Simulation summary

## gallium(II) telluride (GaTe) in R-3m
hybrid DFT (HSE06) results
theoretical layer band gap: 2.19 eV

## MoFe6Al5 in Immm
DFT (r2SCAN) results
mean Bader basin volume (Mo): 15.7 Å³
mean Bader basin volume (Fe): 16.6 Å³
mean Bader basin volume (Al): 7.3 Å³

## ordered Mg0.5Cd0.25Zn0.25Te in P-4m2, P = 1.5 GPa
DFT (r2SCAN) results
theoretical band gap: 2.14 eV

## antimony(III) oxide (Sb2O3) in P2_1/c, -2.4% isotropic strain within the (010) plane
evGW0@r2SCAN results
theoretical smallest direct gap: 3.682 eV
measured: unstrained Sb2O3 (orthorhombic, Pccn): optical gap = 3.3 eV

## B2 VFe
DFT (PBEsol) results
volume: 11.4 Å³/atom
measured: volume = 12.32 Å³/atom (diffraction)

## Cu2HgSiSe3S in Cm, at 300 kelvin
DFT (r2SCAN) results
median free path (heat carriers): 53 nm
median speed (heat carriers): 1.8 km/s
median lifetime (heat carriers): 27 ps

## Th2Ga in I4/mcm
DFT (r2SCAN) results
reflectance (450 nm): 75 %
reflectance (550 nm): 71 %
reflectance (633 nm): 70 %
reflectance (650 nm): 70 %

## YbRh3B2 in P6/mmm
DFT (r2SCAN) results
lattice constant a: 5.518 Å
lattice constant c: 2.904 Å
density: 10.92 g/cm³
mean distance to the nearest neighbour: 2.280 Å

## Si3C in P3m1, P = 20 GPa
SCAN results
remark: doubtful: the cell's symmetry or starting geometry may have kept it from a lower structure
density of states within about 0.2 eV of the Fermi level: 0.294 states/eV per atom
mean Fermi velocity: 9.172 10⁵ m/s

## KMgBO3 in P2_13
DFT (r2SCAN) results
energy above hull: 1 meV/atom
cohesive energy: 5.51 eV/atom
density: 2.57 g/cm³
measured: density = 2.543 g/cm³ (powder, X-ray density, X-ray diffraction)

## BaMgF4 in Cmc21
r2SCAN0 results
static dielectric constant: 10.2
measured: BaMgF4 (Cmc21): static permittivity = 10 (film)

## TmMn4Si2(010) slab in Cmmm
DFT (r2SCAN) results
surface energy: 1.83 J/m2

## Ga5N2Sb3 in R3m
DFT (r2SCAN) results
lowest optical phonon at the zone centre (negative if imaginary): 30.17 cm⁻¹

## Rb2ZnAsH in P21/m
r2SCAN+rVV10 results
electrons per atom (filled shells, Rb 4p): 6.0
band centre from the valence band top (filled shells, Rb 4p): -11.63 eV
electrons per atom (filled shells, Zn 3d): 10
band centre from the valence band top (filled shells, Zn 3d): -6.59 eV
electrons per atom (filled shells, As 4s): 1.8
band centre from the valence band top (filled shells, As 4s): -9.32 eV

## amorphous Si63Mg37 oxynitride with 30% N
r2SCAN+rVV10 results
remark: a learned potential made the glass
electronic dielectric constant: 2.95
static dielectric constant: 7.85

## SrTiO3 (110)/CaPtF6 (01-12) interface
r2SCAN+rVV10 with HSE06 band edges results
valence offset (film less substrate): 1.66 eV
conduction offset (film less substrate): 0.347 eV

## cubic Laves phase LaIr2
DFT (r2SCAN) results
theoretical band gap with spin-orbit coupling: 0.00 eV
measured: band gap = 0 eV (a metal, no gap)

## CrCoNi2 in I-4m2
DFT (r2SCAN) results
states at the Fermi level per eV per atom of its element (Cr 3d): 0.83
states at the Fermi level per eV per atom of its element (Co 3d): 1.13
states at the Fermi level per eV per atom of its element (Ni 3d): 0.81

## Rb4OF2 in Pbam
r2SCAN+rVV10 shifted to the HSE06 gap results
onset of direct absorption at 1 per μm: 3.17 eV
theoretical onset above band gap: 0.21 eV
onset of direct absorption at 10 per μm: 4.18 eV
direct absorption at 589 nm: 0.00 per μm
efficiency of an ideal solar cell 0.5 μm thick by direct absorption: 2.8 %

## GdAuGa2 in Cmcm
DFT (r2SCAN) results
surface energy of the lowest termination of the easiest face: 0.93 J/m²
work function of the lowest termination of the easiest face: 4.43 eV

## BaPdO3 in P6_3mc, hole carriers
r2SCAN+SOC results
Seebeck coefficient at 900 K (doping 1e+18 per cm³): 846 μV/K
Seebeck coefficient at 900 K (doping 1e+19 per cm³): 647 μV/K
Seebeck coefficient at 900 K (doping 1e+20 per cm³): 449 μV/K
Seebeck coefficient at 900 K (doping 1e+21 per cm³): 250 μV/K

## BaCu2RhF8 in C2/m
hybrid DFT (HSE06) results
theoretical band gap: 0.00 eV

## SmPtP in P-6m2
DFT (r2SCAN) results
superconducting gap without 4f moments: 0.063 meV
London penetration depth without 4f moments: 61 nm
coherence length without 4f moments: 1200 nm
Sommerfeld coefficient with phonon enhancement: 4.5 mJ/(K² mol of formula units)
states of both spins at Fermi level: 0.44 per eV per atom
plasma energy: 3.9 eV

## Ba2PbInTi2Nb2O12 in P-4m2, (102) surface
DFT (r2SCAN) results
surface energy: 0.90 J/m2